First-principles data

rutile VO2 [P42/mnm], at 4.5 GPa | DFT-LDA | electronic DOS in a window of about ±0.2 eV centered on the Fermi energy: 0.540 states/eV per atom | spin polarisation of the electronic states near the Fermi level: 58.14 % | largest local magnetic moment (spin contribution): 1.003 μ_B
Ag2SnTeS2 [Imm2], Sr on Ag's site | r2SCAN+rVV10 with HSE06 band edges | donor level (0/+1) above E_v: 0.93 eV | donor level (0/+1) below E_c: 0.01 eV
SrNi2In3 [Cmcm] | DFT (r2SCAN) | R(450 nm): 52 % | R(550 nm): 47 % | R(633 nm): 51 % | R(650 nm): 51 %
ErSeI [Pmmn] | r2SCAN+D4 | sliding energy barrier: 3.34 meV/Å^2 | sliding barrier ΔE_slide (larger value if there are two inequivalent gaps): 3.34 meV/Å^2
YPt2GaGe [P4/nmm] | DFT (r2SCAN) | hyperbolic bandwidth: 0.00 eV | interband ε_2 averaged over 800–2500 nm: 41
Fe2O(AsO4) [P2/c] | r2SCAN+U | net spin moment: 0.00 μB/atom
AlSiS [R-3m], n-type carriers | r2SCAN + SOC (remark: The undoped crystal's own electrons and holes change the coefficient by 10 μV/K or more up to 10¹⁸ per cm³ at 900 K, and the second set's often at heavier doping and lower temperature too. Those values hang on the gap, and on giving electrons and holes the same relaxation time. r2SCAN usually makes a gap too narrow. HSE06 gives these bands a gap of 1.47 eV) | maximum power factor per unit relaxation time (PF/τ) at room temperature: 13 ×10¹⁰ W/(m K² s) | maximum power factor per unit relaxation time (PF/τ) at 600 K: 32 ×10¹⁰ W/(m K² s) | maximum power factor per unit relaxation time (PF/τ) at 900 K: 55 ×10¹⁰ W/(m K² s)
Pb2TmSbO6 [C2/m], Mössbauer signal from 121Sb nuclei | DFT (r2SCAN) | Sb isomer shift relative to InSb: 8.42 mm/s
CaAu2GaAl [I-4m2] | DFT (r2SCAN) | hyperbolic bandwidth: 0.00 eV | interband ε_2 averaged over 800–2500 nm: 28
CaLa2ThN4 [I4/mmm] | r2SCAN+D4 | electron effective mass: 0.34 mₑ
VFeAs2 [Pmn21] | DFT (r2SCAN) | volume per atom: 14.9 Å³/atom
C16H20FeN14S2 [P-1], n-type carriers | r2SCAN + SOC (remark: The electrons are so heavy that they may hop rather than move in bands, which the calculation assumes) | maximum power factor per unit relaxation time (PF/τ) at room temperature: 1.8 ×10¹⁰ W/(m K² s) | maximum power factor per unit relaxation time (PF/τ) at 600 K: 1.6 ×10¹⁰ W/(m K² s)
MnIrAs [F-43m] | DFT (r2SCAN) | FM stabilisation energy with both spin configurations on a common structure: 57.9 meV per magnetic atom | Δ(E_AFM − E_FM) per +1% volumetric strain: -4.52 meV per magnetic atom | excess volume ΔV/V of the FM configuration over the antiparallel configuration: -0.92 % | ferromagnetic moment size normalised to that in the antiparallel configuration: 1.02
Ir3Zn5 [I4/mmm] | DFT (r2SCAN) | unscreened Drude plasma frequency ħω_p: 5.62 eV | minimum Drude plasma frequency over polarization directions: 4.99 eV | lowest-energy plasmon: 18.71 eV | −Re(ε)/Im(ε) at a wavelength of 633 nm: 0.39 | solar absorptance at zero transmittance: 38 % | daylight transmittance of a 10 nm film: 27 %
Fe3B7O13F [R3c] | hybrid DFT (HSE06) | theoretical minimum direct energy gap: 4.12 eV
Co2NiGe2 [Pmma] | DFT (PBEsol) | net spin moment: 0.00 μB/atom
CaLa2Mg9 [R-3m] | DFT (r2SCAN) | partial DOS of Ca 3d states at E_F per eV and Ca atom: 0.83 | partial DOS of La 5d states at E_F per eV and La atom: 1.82 | partial DOS of La 4f states at E_F per eV and La atom: 0.14
Ba2AsSe3Br [Pnma], K_Ba defect, site 4c at 0.13 0.25 0.14, in the growth that favours it most | r2SCAN+rVV10 with HSE06 band edges (remark: further charges may be stable) | formation energy (charge 0, Fermi level at VBM): 0.59 eV | formation energy (charge -1, Fermi level at VBM): 1.06 eV
alpha-MnS [Fm-3m] | DFT (r2SCAN) | single-crystal elastic constant C11: 150 GPa | single-crystal elastic constant C12: 50.8 GPa | single-crystal elastic constant C44: 46.4 GPa; vs experimental value: C11 143 GPa (NaCl structure), C12 74 GPa (NaCl structure), C44 52 GPa (NaCl structure)
Bi2O2Se [I4/mmm] | RPBE | electronic contribution to the dielectric constant: 12.5; vs experimental value: electronic permittivity 13.3 (single crystal, in the basal plane, infrared reflectivity fit)
YNiP (0001) surface [P63/mmc], top layer a half-occupied layer of Y, then NiP | DFT (r2SCAN) | work function Φ: 2.63 eV
Ba2HTeF [I-4m2] | r2SCAN+rVV10 | minimum Ba–F interatomic distance: 2.64 Å | minimum Ba–H interatomic distance: 2.64 Å | minimum Ba–Te interatomic distance: 3.66 Å
AgSnAsTe3 [P21/m] | r2SCAN + SOC (remark: The undoped crystal's own electrons and holes change the coefficient by 10 μV/K or more up to 10¹⁹ per cm³ at 600 K and up to 10²⁰ at 900 K, and the second set's often at heavier doping and lower temperature too. Those values, of which some even have their sign reversed, hang on the gap, and on giving electrons and holes the same relaxation time. r2SCAN usually makes a gap too narrow. HSE06 gives these bands a gap of 0.54 eV) | σ/τ (undoped, best-conducting axis, 300 K): 0.0073 ×10¹⁸ per Ω m s | σ/τ (undoped, best-conducting axis, 600 K): 0.65 ×10¹⁸ per Ω m s | σ/τ (undoped, best-conducting axis, 900 K): 3.5 ×10¹⁸ per Ω m s | electrical conductivity divided by relaxation time (undoped, second-best conducting axis, 300 K): 0.0061 ×10¹⁸ per Ω m s | electrical conductivity divided by relaxation time (undoped, second-best conducting axis, 600 K): 0.59 ×10¹⁸ per Ω m s | electrical conductivity divided by relaxation time (undoped, second-best conducting axis, 900 K): 3.1 ×10¹⁸ per Ω m s
Sr2IrP [P21/m] | r2SCAN+rVV10 | principal component of the electric field gradient at the phosphorus site: -2.65 ×10²¹ V/m² | EFG asymmetry parameter η at the P site: 0.47
Mg2MnF6 (10-11) surface [P-31m] | r2SCAN+U | surface energy: 0.65 J m⁻²
YSiS3 [P21/c] | DFT (r2SCAN) | bulk modulus B_0: 54 GPa
Ra4Hg4As [P-3m1] | r2SCAN+D4 | density ρ: 7.90 g/cm3 | formation energy with respect to competing phases: 103 meV/atom | DOS at the Fermi level: 0.95 per eV per atom
junction between In0.5Al0.0625Ga0.4375As and Al0.625Ga0.375As0.5Sb0.5, pseudomorphic on InP(001) | HSE06 + SOC | CBM of Al0.625Ga0.375As0.5Sb0.5 relative to In0.5Al0.0625Ga0.4375As: 0.961 eV | VBM of In0.5Al0.0625Ga0.4375As relative to Al0.625Ga0.375As0.5Sb0.5: -0.146 eV | theoretical band gap E_g of In0.5Al0.0625Ga0.4375As: 0.742 eV | theoretical band gap E_g of Al0.625Ga0.375As0.5Sb0.5: 1.56 eV
Cr2Ti3Nb(PO4)6 [P1] | r2SCAN+U shifted to the HSE06 gap | refractive index n (λ → ∞): 1.90 | electronic contribution to the dielectric constant: 3.63 | index of refraction n for 589 nm light: 1.73 | long-wavelength birefringence: 0.285 | birefringence value (Δn) at λ = 589 nm: 0.137 | direct absorption edge (α = 1 μm⁻¹): 1.36 eV
ThOTe [P4/nmm], at 600 K | r2SCAN+rVV10 | median speed of the phonons responsible for heat conduction along the hardest heat-flow direction: 1.1 km s⁻¹ | median lifetime of heat-carrying phonons along the direction of lowest thermal conductivity: 5.2 ps
Ca2B2SiO7 [P-421m] | PET-OMAD-S (machine-learned potential) | volume per atom: 10.1 Å³/atom; vs experimental value: volume 10.19 Å³/atom (diffraction)
Ca5Al9 [R-3m] | DFT (r2SCAN) | hyperbolic bandwidth: 0.00 eV | interband ε_2 averaged over 800–2500 nm: 38